DFT results

Formula, Symmetry, Case, Method, Remark, Result, lab value
Sc2Te, C2/m, -, r²SCAN+rVV10, -, average Bader volume of Sc 18.7 Å^3; average Bader volume of Te 41.3 Å^3, -
hexagonal Ga6Ni4Y, P-6m2, -, r²SCAN+DMFT at 600 K with a fixed double counting, -, magnetic-ion PDOS normalized to the total DOS at the poorer DMFT gap edge (0 when the gap is absent or determined by a wide band) 0.00 %, -
orthorhombic CrLaOTe2, Pnma, -, r2SCAN, -, K0 60 GPa, -
chalcopyrite AlCuS2, -, "F at the S position, growth conditions giving the lowest defect formation energy", r²SCAN with HSE06 band edges, further charges may be stable, ΔEf(q = +1) with the Fermi energy at the VBM 0.52 eV; ΔEf(q = -1) with the Fermi energy at the VBM 4.84 eV, -
orthorhombic Ru7V3, Immm, 99Ru nuclear gamma resonance (NGR) spectrum, r2SCAN, -, ⟨δ⟩ relative to Ru metal 0.05 mm/s, -
mozartite CaHMnO5Si, -, -, r²SCAN+U, -, magnetic moment 0.44 Bohr magnetons per atom, -
ordered Hf0.5Zr0.5O2, I41md, -, r2SCAN, -, cohesive energy including spin-orbit coupling 7.55 eV/atom, -
tetragonal Al4BaF4O16Sr11, P422, -, r2SCAN, -, "maximum squared thickness-shear coupling factor 0.0 %; maximum effective transverse piezoelectric coefficient e31,f 0.04 C/m2; maximum energy harvesting figure of merit 0.01 GPa", -
monoclinic CoTaTe2, P21/c, -, r²SCAN+rVV10, -, calculated bandgap 0.00 eV, -
Sr9Ge2S8, P2, -, r2SCAN, -, mass density 3.58 g cm⁻³; energy relative to the most stable decomposition products 107 meV atom⁻¹; cohesive energy (E_coh) 4.56 eV/atom, -
monoclinic C8H6O5Zn, C2/c, -, r²SCAN+rVV10, -, calculated Eg (direct) 3.33 eV, -
hexagonal Ga3RuY2, P63/mmc, 99Ru nuclear gamma resonance (NGR) spectrum, r2SCAN, -, δ(Ru) relative to metallic Ru -0.36 mm/s; quadrupole coupling eQV_zz at the Ru site 0.22 mm/s; principal EFG component Vzz at the Ru site 2.82 ×10²¹ V/m²; EFG asymmetry parameter η at the Ru site 0.00, -
tetragonal MgOScZr2, P4/mmm, -, r2SCAN, -, partial DOS of Sc 3d states at EF per eV and Sc atom 0.56; partial DOS of Zr 4d states at EF per eV and Zr atom 0.88; partial DOS of O 2p states at EF per eV and O atom 0.069, -
monoclinic Fr2S2SeSn, C2/m, -, r²SCAN+rVV10, -, average volume per atom 38.3 A^3/atom, -
tetragonal Ca2Ru2SiSn, P4mm, -, r2SCAN, -, unscreened Drude plasma frequency ħω_p 1.92 eV; smallest principal value of unscreened ħω_p 1.11 eV; energy of the lowest plasmon mode 15.46 eV; αs (opaque sample) 53 %; T_vis of a 10 nm film 32 %; width of the hyperbolic region 0.00 eV, -
tetragonal BeMn3, I4/mmm, "double counting: fixed, bands: r2scan, kelvin: 600", r²SCAN+DMFT at 600 K with a fixed double counting, -, magnetic-ion PDOS normalized to the total DOS at the poorer DMFT gap edge (0 when the gap is absent or determined by a wide band) 0.00 %, -
hexagonal CuSiTb, P63/mmc, -, r2SCAN, -, Tb 5d PDOS per atom integrated over occupied states 2.2; occupied Tb 5d band centre relative to EF -2.76 eV; Cu 3d PDOS per atom integrated over occupied states 9.7; occupied Cu 3d band centre relative to EF -3.61 eV; Si 3p PDOS per atom integrated over occupied states 3.4; occupied Si 3p band centre relative to EF -2.61 eV, -
amorphous Al52Mg25B23 oxide, -, -, r²SCAN+rVV10, a learned potential made the glass, ρ 2.773 g cm⁻³; modulus of elasticity in tension 109 GPa; mean cation coordination number 4.25; average nearest-neighbor bond length 1.791 Å; per-atom formation energy -3.00 eV/atom, -
FeIr3, Pmmm, -, r2SCAN, -, Fe 3d PDOS per atom integrated over occupied states 6.5; occupied Fe 3d band centre relative to EF -3.48 eV; Ir 5d PDOS per atom integrated over occupied states 7.9; occupied Ir 5d band centre relative to EF -3.82 eV, -
trigonal Al2C2Ca, P-3m1, -, r2SCAN, -, wavenumber ν̃ of the most intense IR line 596 cm⁻¹; IR intensity of the most intense mode 4201 km/mol; total infrared absorption intensity 6784 km/mol; highest polar LO phonon frequency 757 cm⁻¹, -
tetragonal FSbSrTe2, P4/nmm, -, r²SCAN+rVV10, -, Te 5p PDOS per atom integrated over occupied states 4.6; centroid of the occupied Te 5p PDOS (E_VBM = 0) -2.22 eV; F 2p PDOS per atom integrated over occupied states 5.8; centroid of the occupied F 2p PDOS (E_VBM = 0) -5.89 eV, -
orthorhombic CoIn2Sc, Cmcm, -, r2SCAN, -, formation energy from the elements -0.26 eV/atom, -
tetragonal GeHfV, P4/nmm, -, r2SCAN, -, principal EFG component Vzz at the Hf site -8.82 ×10²¹ V/m²; EFG asymmetry parameter η at the Hf site 0.00; magnitude of CQ(Hf) 718 MHz; highest nuclear quadrupole resonance frequency of hafnium 154 MHz; principal EFG component Vzz at the V site 0.44 ×10²¹ V/m²; EFG asymmetry parameter η at the V site 0.00, -
MnO, R-3m, -1.2% biaxial strain in the (0001) plane, MACE-MPA-0 (machine-learned potential), -, average volume per atom 11.5 A^3/atom, unstrained MnO (Fm-3m): volume 10.97 Å³/atom (diffraction)